compound, symmetry, case, functional, remark, result, experimental value
rutile SnO2, No. 136, H_i–N_O complex, HSE06, -, binding energy of the complex (isolated defects minus complex) for N_O⁺ + H_i⁺ -> (N_O-H_i)²⁺ 0.26 eV; binding energy of the complex (isolated defects minus complex) for N_O⁰ + H_i⁺ -> (N_O-H_i)⁺ 0.08 eV; binding energy of the complex (isolated defects minus complex) for N_O⁻ + H_i⁺ -> (N_O-H_i)⁰ 1.94 eV, -
thallium silver mercury chloride (Tl2AgHgCl6), No. 12, -, r2SCAN+rVV10, -, convex hull distance ΔE_hull 42 meV atom⁻¹; atomisation energy per atom 2.58 eV/atom; theoretical density 5.61 g cm⁻³; spin-orbit-corrected formation energy per atom -0.888 eV/atom, -
barium phosphide (Ba3P4), No. 43, -, HSE06, -, calculated E_g^dir 1.11 eV, -
PbOs2O2Cl6, No. 71, 189Os Mössbauer spectrum, r2SCAN+rVV10, -, Os isomer shift relative to a ¹⁸⁹Ir source 0.92 mm/s, -
Ag2HgGeTeSe3, Cm, "Se vacancy, site 2a at 0.83 0 0.7, in the growth that favours it most", r2SCAN+rVV10 with HSE06 band edges, further charges may be stable, "formation energy (charge 0, Fermi level at VBM) 0.80 eV", -
calcium gold silicide (Ca3Au9Si2), No. 58, -, r2SCAN, -, silicon electric field gradient (V_zz) 1.31 ×10²¹ V/m², -
rubidium manganese iodide (Rb2MnI4), No. 11, -, HSE06, -, calculated E_g^dir 4.39 eV; calculated band gap including spin-orbit coupling 4.21 eV, -
manganese vanadium selenide (MnV3Se8), No. 164, -, vdW-DF-cx, -, magnetization M 0.48 μ_B/atom, -
yttrium chromium oxide (Y2Cr2O7), No. 12, -, r2SCAN+U, -, electron effective mass m_n* (density of states) 8.6 m_0; conduction-band effective DOS at room temperature 6.4e+20 per cm³; energy distance to the next-lowest conduction band with the same spin orientation 0.01 eV; effective mass of a hole (m*_h) 14 m_0; hole density-of-states effective mass 12 m_0; N_V (300 K) 1e+21 per cm³, -
BaYbSi4N7, No. 186, temperature: 600 K, r2SCAN, -, median mean free path Λ of thermal energy carriers 61 nm; median phonon group velocity (heat-carrying modes) 3.8 km s⁻¹; median relaxation time of heat-carrying phonons 12 ps, -
scandium bismuth sulfide (Sc2BiS), No. 166, -, r2SCAN, -, E_f -1.39 eV/atom, -
HfNi2Zn, P4/mmm, -, HSEsol, without LO-TO splitting, maximum zone-center phonon frequency (no LO-TO splitting) 219 1/cm, -
intermetallic LaNiCu2, No. 160, -, PET-OMat-S (machine-learned potential), -, lowest ω_opt(Γ) (< 0 if imaginary) 72.74 1/cm, -
FeNi3Ge3As, No. 6, -, r2SCAN, -, theoretical density 8.11 g cm⁻³; energy relative to competing phases 38 meV atom⁻¹; atomisation energy per atom 4.33 eV/atom; density of states at the Fermi energy 0.29 per eV per atom, -
Ag12AlSn3, P4/mmm, -, r2SCAN, -, imaginary dielectric function ε_2 (interband only) at 0.5 eV 72; imaginary dielectric function ε_2 (interband only) at 0.75 eV 36; imaginary dielectric function ε_2 (interband only) at 1 eV 26; imaginary dielectric function ε_2 (interband only) at 1.25 eV 23; imaginary dielectric function ε_2 (interband only) at 1.5 eV 15; imaginary dielectric function ε_2 (interband only) at 2 eV 5.6, -
magnesium zinc telluride (MgZn4Te5), No. 156, -, r2SCAN with spin–orbit coupling, -, Seebeck coefficient S of the undoped material at 900 K -623 μV K⁻¹, -
Ir2WO6, P42/mnm, -, r2SCAN+U, -, theoretical density 11.17 g cm⁻³; energy relative to competing phases 134 meV atom⁻¹, -
monolayer WSi2N4 contacted by Nb2CS2, -, -, r2SCAN+rVV10, -, unrelaxed interfacial cleavage energy 0.335 J m⁻²; interlayer distance 3.258 angstrom; WF of the contact 5.777 eV; vacuum level shift on adding the 2D layer -0.589 eV, -
InTe, P63/mmc, -, HSE06, -, calculated energy band gap 1.01 eV, "InTe (P63/mmc): band gap 2.1 eV (film, 1 layer, scanning tunnelling spectroscopy)"
Sn2GeSi9, No. 25, "Al_Si (site 4 of 9), 1-in-36 replacement", SG4, -, energy of substitution 0.70 eV, -
cesium strontium thorium selenide (Cs2SrThSe4), No. 10, -, r2SCAN+rVV10 shifted to the HSE06 gap, -, "refractive index (589 nm, 43° from c) 2.25; refractive index n_b at 589 nm 2.35; real part of the refractive index at 589 nm with the electric field 26° off the a axis 2.36", -
magnesium cadmium zinc selenide (Mg2CdZnSe4), No. 121, V_Zn, r2SCAN+rVV10 with HSE06 band edges, further charges may be stable, E(−/2−) - E_VBM 1.55 eV; E_CBM - E(−/2−) 1.16 eV, -
fluorite-type AuGa2, -, "neutral V_Au, gold-rich environment", r2SCAN, -, defect formation energy 1.37 eV, -
Yb2BeSi2O7, P-421m, -, r2SCAN, -, average volume per atom 11.6 Å^3/atom, -